| Compound | Symmetry | Method | Result | experiment |
|---|---|---|---|---|
| CaWO4 | I41/a | revPBE+D3 | modulus of elasticity in shear (isotropic) 35.3 GPa; effective isotropic Young modulus Y 91.5 GPa; Poisson's ratio of a randomly oriented polycrystal 0.297; elastic tensor component C11 138 GPa; elastic tensor component C12 57.2 GPa; elastic tensor component C13 43.1 GPa | shear modulus 37 GPa, Young's modulus 96 GPa, Poisson's ratio 0.31 (tetragonal, 293 K, Hill average of single-crystal elastic constants), C11 141 GPa (scheelite, single crystal, 298 K), C12 55.4 GPa (single crystal, 293 K), C13 50.4 GPa (single crystal, 293 K) |
| skutterudite cobalt triarsenide | #204 | r2SCAN0 | modulus of elasticity in shear (isotropic) 109 GPa; effective isotropic Young modulus Y 254 GPa; Poisson's ratio of a randomly oriented polycrystal 0.167; elastic tensor component C11 293 GPa; elastic tensor component C12 44.2 GPa; elastic tensor component C13 44.2 GPa | - |
| wurtzite copper(I) hydride | - | PBE | modulus of elasticity in shear (isotropic) 33.2 GPa; effective isotropic Young modulus Y 90.4 GPa; Poisson's ratio of a randomly oriented polycrystal 0.363; elastic tensor component C11 153 GPa; elastic tensor component C12 88.5 GPa; elastic tensor component C13 88.2 GPa | - |
| cubic BAs | F-43m | RPBE | modulus of elasticity in shear (isotropic) 123 GPa; effective isotropic Young modulus Y 277 GPa; Poisson's ratio of a randomly oriented polycrystal 0.130; elastic tensor component C11 258 GPa; elastic tensor component C12 58.2 GPa; elastic tensor component C13 58.2 GPa | shear modulus 128 GPa (zincblende, single crystal, averaged), Young's modulus 388 GPa (cubic, single crystal), Poisson's ratio 0.22 (cubic), C11 291 GPa (single crystal, 295 K, picosecond interferometry), C12 79.5 GPa (cubic, single crystal, 298 K) |
| catangasite | #150 | PBEsol | modulus of elasticity in shear (isotropic) 33.8 GPa; effective isotropic Young modulus Y 91.8 GPa; Poisson's ratio of a randomly oriented polycrystal 0.358; elastic tensor component C11 150 GPa; elastic tensor component C12 76.2 GPa; elastic tensor component C13 78.3 GPa | C11 159.8 GPa (4.2 K, ultrasonic pulse-echo), C12 74.6 GPa (296 K, at constant electric field), C13 70.6 GPa (4.2 K, ultrasonic pulse-echo) |
| cubic perovskite europium titanium oxide | - | HSEsol | modulus of elasticity in shear (isotropic) 128 GPa; effective isotropic Young modulus Y 319 GPa; Poisson's ratio of a randomly oriented polycrystal 0.246; elastic tensor component C11 390 GPa; elastic tensor component C12 119 GPa; elastic tensor component C13 119 GPa | Young's modulus 280 GPa (from the resonant ultrasound elastic moduli of Li et al.), C11 307.2 GPa (cubic perovskite, single crystal, 288 K, resonant ultrasound spectroscopy), C12 107.1 GPa (at 288 K, by resonant ultrasound spectroscopy, on a single crystal) |
| spinel ZFO | - | revPBE+D3 | modulus of elasticity in shear (isotropic) 56.8 GPa; effective isotropic Young modulus Y 152 GPa; Poisson's ratio of a randomly oriented polycrystal 0.339; elastic tensor component C11 206 GPa; elastic tensor component C12 132 GPa; elastic tensor component C13 132 GPa | shear modulus 62.5 GPa (single crystal, Hill average of ultrasonic elastic constants of Watanabe et al.), C11 250.5 GPa (ultrasonic phase comparison), C12 140.8 GPa (single crystal, ultrasonic) |
| CsCl-type MgY | - | vdW-DF-cx | modulus of elasticity in shear (isotropic) 20.4 GPa; effective isotropic Young modulus Y 50.5 GPa | shear modulus 26.8 GPa (Voigt average from measured stiffnesses) |
| Ti2CS | P63/mmc | LDA | modulus of elasticity in shear (isotropic) 153 GPa; effective isotropic Young modulus Y 369 GPa; Poisson's ratio of a randomly oriented polycrystal 0.206; elastic tensor component C11 376 GPa; elastic tensor component C12 113 GPa; elastic tensor component C13 126 GPa | shear modulus 128 GPa (hexagonal MAX phase, polycrystal, 298 K, sound velocities), Young's modulus 316 GPa (polycrystal), Poisson's ratio 0.16 (ultrasonic pulse-echo sound velocities) |